AuNi2IO6 [R3] was studied in PET-OMat-S (machine-learned potential) (remark: without LO-TO splitting), where its highest zone-center phonon equals 565 cm-1. 2H delafossite AgAlO2 was studied in PET-OMat-S (machine-learned potential), where its mean lattice thermal conductivity at 300 K equals 33.68 W/(m K), its lattice thermal conductivity across the c axis at 300 K equals 35.45 W/(m K), its lattice thermal conductivity along the c axis at 300 K equals 30.15 W/(m K) and its mean lattice thermal conductivity at 300 K with a single isotope of each element equals 34.15 W/(m K). trigonal BaZn(SO4)2 [P-3, #147] was studied in DFT-r2SCAN, where its bulk over shear modulus equals 1.44, its longitudinal sound speed equals 4.65 km/s, its transverse sound speed equals 2.79 km/s, its mean sound speed equals 3.09 km/s, its Debye temperature equals 388 K and its minimum lattice thermal conductivity equals 1.0 W/(m K). a GaAs(111)B/RuAl2(001) junction was studied in r²SCAN+rVV10 with HSE06 band edges, where its valence offset (film less substrate) equals -0.75 eV and its conduction offset (film less substrate) equals -0.04 eV. Within r²SCAN+rVV10, monoclinic Y6BiSb5 [C2/m, #12] is found to have an absorption of a small sphere in water (400 to 700 nm) of 12 μm²/μm³ and an absorption of a small sphere in water (700 to 1350 nm) of 4.4 μm²/μm³. Within r²SCAN+U, trigonal KCrW2O8 [P-3m1, #164] is found to have an electrons per atom (filled shells, K 3p) of 6.0, a band centre from the valence band top (filled shells, K 3p) of -11.60 eV, an electrons per atom (filled shells, Cr 3d) of 4.0, a band centre from the valence band top (filled shells, Cr 3d) of -2.23 eV, an electrons per atom (filled shells, W 5d) of 3.1 and a band centre from the valence band top (filled shells, W 5d) of -4.29 eV. Within DFT-HSE06, trirutile MgTa2O6 (+3% biaxial strain in (001), no Poisson relaxation) is found to have a theoretical smallest direct gap of 4.239 eV. When MgTa2O6 (P42/mnm) is measured, the optical gap is 4.28 eV (at an unstated temperature, from the absorption edge in transmission, on a single crystal). Within PBE0-1/3, orthorhombic Bi2Se3 (sheared by +1.5% between the [010] and [001] axes) is found to have a theoretical band gap of 2.6 eV. Experiment gives unstrained Bi2Se3 (phase not stated) a band gap of 0.3 eV (direct). A neutral missing magnesium atom (site 3 of 3) in triclinic Mg5HfAu6 [P-1, #2] (pure-element reservoirs, 24-atom supercell) was studied in PET-OMAD-S (machine-learned potential), where its formation energy equals 1.9 eV. A chlorine substitutional on sulfur (3-fold site) in marrite (AgPbAsS3) (substituted fraction x = 1/12) was studied in DFT (LDA) (remark: doubtful), where its net spin moment of the cell equals 0.498 μB and its largest spin moment on one atom equals 0.106 μB. AuAlSe2 [Pccm] was studied in PET-OMat-S+D3(BJ) (machine-learned potential), where its volume equals 25 Å³/atom. Within DFT-r2SCAN, cubic ordered ZnTe0.125Se0.875 [F-43m, #216] is found to have a formation energy of -0.8 eV/atom. orthorhombic Y3Mg4Ni4 [Immm, #71] was studied in DFT-r2SCAN, where its width of hyperbolic range equals 0.00 eV and its mean interband ε2 from 800 to 2500 nm equals 48. Within DFT-r2SCAN, triclinic Pd2CuZn8 [P-1, #2] is found to have a plasma frequency of 7.30 eV, a rms Fermi velocity of 10.6 ×10⁵ m/s, a resistivity times mean free path of 10.3 ×10⁻¹⁶ Ω m², a lowest plasma frequency of 6.73 eV, a highest plasma frequency of 7.79 eV and a resistivity times mean free path along best axis of 8.94 ×10⁻¹⁶ Ω m². Within DFT-r2SCAN, LaY2In2 [P4/mbm] is found to have a mean Bader basin volume (La) of 32.5 Å³, a mean Bader basin volume (Y) of 20.4 Å³ and a mean Bader basin volume (In) of 38.1 Å³. Within r²SCAN+rVV10, orthorhombic Y5Si2Bi2 [Cmce, #64] is found to have a permittivity at 633 nm (ε1) of 6.1 and a permittivity at 633 nm (ε2) of 16. orthorhombic BiCu3O6 [Cmmm, #65] was studied in r²SCAN, with independent particles, where its film's extinction coefficient k at 248 nm equals 1.01 and its film's refractive index n at 248 nm equals 1.68. Within DFT-r2SCAN, tetragonal La5Pd2In [I4/mcm, #140] is found to have a field gradient Vzz (Pd) of -5.22 ×10²¹ V/m², a quadrupole coupling size (Pd) of 83.3 MHz, a highest NQR line (Pd) of 25.0 MHz, a field gradient Vzz (In) of -2.61 ×10²¹ V/m² and a field gradient's asymmetry (In) of 0.00. Within HSE06 + spin-orbit coupling, tetragonal ordered GaSb0.5P0.5 [P-4m2, #115] is found to have a undoped Seebeck coefficient (a, 600 K) of -186 μV/K, a undoped Seebeck coefficient (a, 900 K) of -142 μV/K, a undoped Seebeck coefficient (c, 600 K) of -306 μV/K and a undoped Seebeck coefficient (c, 900 K) of -183 μV/K. Within DFT-HSE06, trigonal Fe2SnBr6Cl2 [P-3, #147] is found to have a sizes of the largest moments within atomic spheres (Fe) of 3.83 μB, a sizes of the largest moments within atomic spheres (Cl) of 0.20 μB and a sizes of the largest moments within atomic spheres (Br) of 0.11 μB. double perovskite Ba2MgWO6 was studied in DFT-r2SCAN (remark: without LO-TO splitting), where its highest zone-center phonon equals 813 cm-1. In the lab, Ba2MgWO6 (Fm-3m) shows a highest zone-centre phonon of 807 cm⁻¹ (300 K, Raman spectroscopy). Within r²SCAN with HSE06 band edges, a magnesium substitutional on copper in monoclinic Cu2CdSiTeSe3 [Cm, #8] is found to have a transition level above valence band (+1/0) of 1.36 eV and a transition level below conduction band (+1/0) of 0.01 eV. hexagonal Fe3GeTe2 [P6_3/mmc, #194] was studied in DFT-r2SCAN, where its magnetisation μ0M in r2SCAN equals 0.70 T. Within DFT-PBEsol, Li2SrGeSe4 [I-42m] (at 0.5 GPa) is found to have a theoretical smallest direct gap of 1.105 eV. tetragonal CdZrNi2 [P4/mmm, #123] was studied in DFT-r2SCAN, where its resistivity times mean free path, ρλ (in the basal plane) equals 10.73 10⁻¹⁶ Ω m² and its resistivity times mean free path, ρλ (along c) equals 8.951 10⁻¹⁶ Ω m². Within DFT-PBEsol, LaCoSnN [P4/nmm] is found to have a volume of 18 Å³/atom. Within DFT-r2SCAN, cubic MoMnGa8 [Pm-3m, #221] is found to have a bulk modulus of 98 GPa. Within r²SCAN with HSE06 band edges, a missing zinc atom in monoclinic CdZn2S3 [Cc, #9] (Wyckoff 4a (0.0, 0.25, 0.5), at the chemical potential limit that most favors the defect) is found to have a formation energy with Fermi level in mid gap of 1.63 eV. Within DFT-r2SCAN, orthorhombic Ce3PdPt2InSn2 [Amm2, #38] is found to have a nearest neighbours (Pd–Sn) of 2.79 Å, a nearest neighbours (Pd–In) of 2.84 Å, a nearest neighbours (Pt–In) of 2.91 Å and a nearest neighbours (Ce–Pt) of 3.08 Å. Within r²SCAN+rVV10, P-6m2 GaSe(0001) on I-42d CuPN2(110) is found to have a work of separation of 0.416 J/m², a shortest distance across of 2.54 Å and an interface dipole of -0.710 eV. monoclinic RhSi [P2_1/c, #14] was studied in DFT-r2SCAN, where its bulk modulus equals 193 GPa. monoclinic CsMgCl3·6H2O [C2/c, #15] was studied in r²SCAN shifted to the HSE06 gap, where its onset of direct absorption at 1 per μm equals 6.70 eV, its theoretical onset above band gap equals 0.29 eV, its onset of direct absorption at 10 per μm equals 7.45 eV, its direct absorption at 589 nm equals 0.00 per μm and its efficiency of an ideal solar cell 0.5 μm thick by direct absorption equals 0.0 %.